With GW (G₀W₀@PBEsol), we obtain for lead(II) fluoride in #225 (5 GPa) a calculated VBM–CBM gap of 6.30 eV. As measured, PbF2 (Fm-3m) at ambient pressure has a band gap of 5.84 eV (298 K, reflectance).
With GW (G₀W₀@r²SCAN), we obtain for ZIS in #156 (start: r²SCAN) a calculated VBM–CBM gap of 1.36 eV. As measured, ZnIn2S4 (phase not stated) has a band gap of 2.6 eV (single crystal, photoelectric measurements).